NaHg$_{2}$O$_{2}$I (P6$_{2}$22) by r²SCAN+rVV10 => volume 21.2 A^3/atom; vs experiment: volume = 21.50 Å³/atom (diffraction)
SrHgTl2 (Cmcm) by DFT (r2SCAN) => volume 29.6 A^3/atom
hcp zinc, at 8 GPa by DFT (PBE) => volume 13.9 A^3/atom; vs experiment: Zn (P63/mmc) at ambient pressure: volume = 15.21 Å³/atom (diffraction)
Sc$_{2}$SnO$_{5}$ (Cmcm) by SevenNet-0 (machine-learned potential) => volume 13.8 A^3/atom
Ir$_{3}$Ni (P$\bar{6}$m2) by DFT-LDA => volume 13.1 A^3/atom
BaHf$_{6}$S$_{8}$ (P$\bar{6}$) by DFT (r2SCAN) => volume 19.9 A^3/atom
CrSeBr (chromium selenide bromide) (I4$_{1}$md) by DFT (PBE) => volume 24.0 A^3/atom
PbNb$_{2}$CF$_{2}$ (P$\bar{3}$m1) by DFT (PBEsol) => volume 16.1 A^3/atom
NbMo$_{2}$ (P$\bar{3}$m1) by PET-OMAD-S (machine-learned potential) => volume 16.0 A^3/atom
CsCl-type MgY by DFT (PBEsol) => volume 26.5 A^3/atom; vs experiment: volume = 27.20 Å³/atom (diffraction)
CdTe (cadmium telluride) by PET-OMat-S (machine-learned potential) => volume 36.4 A^3/atom; vs experiment: volume = 34.01 Å³/atom (diffraction)
BN (Fmm2), +0.5% biaxial strain in the (010) plane by DFT-LDA => volume 8.9 A^3/atom; vs experiment: unstrained BN (F-43m): volume = 5.91 Å³/atom (diffraction)
Sr$_{2}$GeN$_{2}$ (Cmce) by DFT (r2SCAN) => volume 18.8 A^3/atom; vs experiment: Sr2GeN2 (P42/mbc): volume = 18.74 Å³/atom (diffraction)
Na2CoTiO4 (Pc) by DFT (r2SCAN) => volume 13.7 A^3/atom
wurtzite silicon carbide by PET-OMat-S (machine-learned potential) => volume 10.5 A^3/atom; vs experiment: volume = 10.34 Å³/atom (diffraction)
TlCN (R3m) by DFT (r2SCAN) => volume 20.3 A^3/atom
RbAc$_{2}$CuTeS$_{3}$ (Cmcm) by DFT (r2SCAN) => volume 31.8 A^3/atom
alpha-GeTe (R3m), +1.2% biaxial strain in the (0001) plane by PET-OMAD-S (machine-learned potential) => volume 26.3 A^3/atom; vs experiment: unstrained GeTe (Fm-3m): volume = 27.27 Å³/atom (diffraction)
TlRhTe$_{2}$ (P$\bar{3}$m1) by r²SCAN+rVV10 => volume 26.9 A^3/atom
Li$_{3}$SbTe$_{3}$ (R3m) by hybrid DFT (HSE06) => volume 28.4 A^3/atom
cubic perovskite cesium cadmium bromide by DFT (PBEsol) => volume 33.0 A^3/atom; vs experiment: volume = 30.28 Å³/atom (diffraction)
Cs2Rh3Hg2Pb5 (P-62m) by DFT (r2SCAN) => volume 31.8 A^3/atom
RhTeCl (C2/m) by r²SCAN+D4 => volume 23.5 A^3/atom
InGaAl2P4 (No. 6), 1 + 1 superlattice by PET-MAD-S 1.6+D3(BJ) (machine-learned potential) => volume 21.4 A^3/atom